DFT results

Within r2SCAN+U+rVV10, TlCdVBr6 [C2] is found to have a hole effective mass at 20° from [101] of 1.2 m0, a hole effective mass at 20° from [10−1] of 2.7 m0 and a hole eff. mass (b direction) of 3.7 m0. Within r²SCAN, YZn4 intermetallic [I4/mmm] is found to have a reflectance at 450 nm of 66 %, a reflectance at 550 nm of 64 %, a reflectance at 633 nm of 65 % and a reflectance at 650 nm of 66 %. Within optB86b-vdW, the (10-10) surface of LaPtPdIn [P63mc] (12.0 Å film) is found to have an electronic density of states near the Fermi level (within about 0.2 eV) of 0.598 states/eV per atom. Within r2SCAN+rVV10, Rb4OF2 [Pbam] is found to have an EFG tensor eigenvalue Vzz for O of 1.86 ×10²¹ V/m², an electric field gradient asymmetry η at the oxygen nucleus of 0.09, an O quadrupolar coupling constant CQ (absolute value) of 1.15 MHz, a highest nuclear quadrupole resonance frequency of oxygen of 0.345 MHz, an EFG tensor eigenvalue Vzz for F of -0.55 ×10²¹ V/m² and an electric field gradient asymmetry η at the fluorine nucleus of 0.96. The (510) surface of InAl4N5 [Cmc21] was studied in r2SCAN+rVV10, where its E_surf equals 2.35 J m-2. the barium tantalum sulfide Ba2TaS4 [I4/mmm] was studied in r2SCAN+rVV10, where its elastic tensor component C11 equals 153 GPa, its elastic tensor component C12 equals 38.3 GPa, its elastic tensor component C13 equals 36.1 GPa, its elastic tensor component C33 equals 120 GPa, its elastic tensor component C44 equals 24.1 GPa and its elastic tensor component C66 equals 35.9 GPa. Within r2SCAN+rVV10, Fm-3m NiSi2 (111)/C2/c LaNbO4 (110) (remark: this method failed a lab check: work of separation) is found to have a work of separation of 0.876 J m-2. Cd3Al2Ge3O12 garnet was studied in HSE06, where its calculated energy band gap equals 4.17 eV. the cesium rubidium hafnium chloride CsRbHfCl6 [P-31c] was studied in HSE06, where its calculated energy band gap equals 5.66 eV. Within r2SCAN+rVV10 with HSE06 band edges, the P-1 HfZrO4 (001) [baddeleyite (001)]/Fm-3m HfO2 (110) interface is found to have a VBM of HfZrO4 relative to HfO2 of -0.177 eV and a CBM of HfZrO4 relative to HfO2 of -0.241 eV. CaAgAu4 intermetallic [F-43m] was studied in r²SCAN, where its EFG tensor eigenvalue Vzz for Ca equals 0.00 ×10²¹ V/m² and its EFG tensor eigenvalue Vzz for Ag equals 0.00 ×10²¹ V/m². the uranium rhodium antimonide URhSb [F-43m] was studied in r²SCAN, where its density of electronic states at εF equals 0.23 per eV per atom. Within r2SCAN+rVV10, the lanthanum actinium arsenide LaAcAs2 [R-3m] is found to have a shortest La–As bond length of 3.11 angstrom and a shortest Ac–As bond length of 3.19 angstrom. Within r2SCAN+rVV10 with HSE06 band edges, the V_Te defect in sulvanite Cu3NbTe4 (in the growth that favours it most) is found to have a charge-state +2 formation energy (EF at the VB maximum) of 2.92 eV, a charge-state +1 formation energy (EF at the VB maximum) of 2.62 eV, a charge-state 0 formation energy (EF at the VB maximum) of 3.34 eV, a charge-state -1 formation energy (EF at the VB maximum) of 4.69 eV and a charge-state -2 formation energy (EF at the VB maximum) of 6.71 eV. Li2FeTeO6 [P1] was studied in r2SCAN+U, where its energy offset ΔE to the next same-spin valence band equals 0.09 eV. Within r²SCAN, Y5Co2In4 intermetallic [Pbam] is found to have a magnetic moment per atom of 0.00 μB per atom. Within r2SCAN+rVV10, the (10-14) surface of calcium magnesium selenide Ca4MgSe5 [R-3m] (Se (out of CaSe) termination above Ca (out of CaSe), Se (out of CaSe), Ca (out of CaSe) and MgSe, from the bulk band edges) is found to have a surface electron affinity (EA) of 3.44 eV. Si2BAs [I-42d] was studied in LDA, where its TDDFT reflectance at 58.4 nm equals 9.7 %, its TDDFT reflectance at 30.4 nm equals 0.24 %, its attenuation length at a wavelength of 58.4 nm from time-dependent DFT equals 45.7 nm and its attenuation length at a wavelength of 30.4 nm from time-dependent DFT equals 106.0 nm. Within r2SCAN+rVV10, the bismuth gold sulfide BiAuS2 [R-3m] is found to have an energy separation ΔE to the next valence band of 0.87 eV. A15 V3Au (+0.75% biaxial strain in the (111) plane) was studied in PET-MAD-S 1.6 (machine-learned potential), where its cell volume per atom equals 14.3 A^3/atom. In the lab, unstrained V3Au (Pm-3m) shows a volume of 15.57 Å³/atom (diffraction). the yttrium iron telluride Y7Fe2Te2 [Imm2] was studied in r²SCAN, where its EFG tensor eigenvalue Vzz for Fe equals 3.31 ×10²¹ V/m² and its electric field gradient asymmetry η at the iron nucleus equals 0.29. Within r2SCAN + SOC, RhF3 [R-3c] (remark: The undoped crystal's own electrons and holes change the coefficient by 10 μV/K or more up to 10¹⁸ per cm³ at 900 K, and the second set's often at heavier doping and lower temperature too. Those values hang on the gap, and on giving electrons and holes the same relaxation time. r2SCAN usually makes a gap too narrow. HSE06 gives these bands a gap of 3.12 eV) is found to have a Seebeck coefficient S of the undoped material at 900 K of -437 μV/K. Within r²SCAN, NaSr3TaO6 [R-3c] is found to have a cell volume per atom of 14.6 A^3/atom. Within r2SCAN+rVV10 with HSE06 band edges, the V_Te defect in cadmium beryllium telluride CdBeTe2 [I-42d] (in the growth that favours it most) (remark: further charges may be stable) is found to have a charge-state -4 formation energy (EF at the VB maximum) of 11.85 eV.